| Crystal | Space group | Case | Method | Calculated band gap [eV] | observed |
|---|---|---|---|---|---|
| rock-salt BaSe | Fm-3m | -1.5% uniaxial strain along [110] | HSE06@PBE | 2.66 | unstrained BaSe (Fm-3m): band gap = 3.58 eV |
| LaLi3As2 | P-3m1, no. 164 | - | HSE06 | 0.85 | - |